DFT results

Calculations on TaO2Cl (Pnma, No. 62) with hybrid DFT (HSE06) yield a theoretical band-gap energy of 4.0 eV.

Calculations on MnIr3 (Pm-3m, No. 221) with DFT (PBE) yield a theoretical band-gap energy of 0.0 eV.

With DFT (r2SCAN), we obtain for SnGeSe4 (C2) (remark: doubtful: so small a gap may close between the k-points) a theoretical band-gap energy of 0.1 eV.

Calculations on ordered In0.5Al0.5N (R-3m, No. 166) with DFT (LDA) yield a theoretical band-gap energy of 2.0 eV. As measured, In0.5Al0.5N (alloy, wurtzite, P63mc) has an optical gap of 2.56 eV (film, sputtered on sapphire, degenerate n-type 10^20-10^21 cm-3, Burstein-Moss shifted).

Calculations on rocksalt BaSe (-1.5% uniaxial strain along [110]) with HSE06@PBE yield a theoretical band-gap energy of 2.7 eV. Measurements on unstrained BaSe (Fm-3m) find a band gap of 3.58 eV.

With hybrid DFT (HSE06), we obtain for AgBiS2 (R-3m) a theoretical band-gap energy of 1.1 eV. As measured, AgBiS2 (alloy, Fm-3m) has a band gap of 0.98 eV (295 K, UV-Vis-NIR absorption).

Calculations on CsMgPtF5 (Imma, No. 74) with hybrid DFT (HSE06) yield a theoretical band-gap energy of 3.1 eV.

Calculations on tetragonal TlSe (I4/mcm) with G0W0 with spin-orbit coupling yield a theoretical band-gap energy of 0.9 eV. Experiment gives it a band gap of 0.74 eV (298 K).

Calculations on AlBN2 (P-4m2) with GW (G0W0@PBEsol) yield a theoretical band-gap energy of 4.6 eV.

Calculations on MgTi4N2 (R-3m) with DFT (r2SCAN) yield a theoretical band-gap energy of 0.0 eV.

Calculations on pyrite-type CdSe2 (+2% biaxial strain in the (001) plane, other dimensions held) with HSE06@PBE yield a theoretical band-gap energy of 1.4 eV.

With DFT (PBEsol), we obtain for SrPd2As2 (I4/mmm, No. 139) a theoretical band-gap energy of 0.0 eV. As measured, it has a band gap of 0 eV (ThCr2Si2 type, collapsed tetragonal, a metal, no gap).

With DFT (r2SCAN), we obtain for SrRhO3 (Imma, No. 74) a theoretical band-gap energy of 0.0 eV.

Calculations on trigonal Li2ZrF6 with hybrid DFT (HSE06) yield a theoretical band-gap energy of 9.1 eV.

Calculations on K2InH2(BH4) (P2_1/c, No. 14) with r2SCANh yield a theoretical band-gap energy of 1.9 eV.

Calculations on HfSiC2 (R3m, No. 160) with DFT (PBE) yield a theoretical band-gap energy of 1.3 eV.